The ionization energy is 4.34 eV for potassium (K), 5.94 eV for dysprosium (Dy), 8.99 eV for cadmium (Cd), 6.27 eV for neptunium (Np), 6.83 eV for hafnium (Hf), 8.30 eV for boron (B), 7.73 eV for copper (Cu), 5.14 eV for sodium (Na), 8.96 eV for platinum (Pt) and 24.59 eV for helium (He).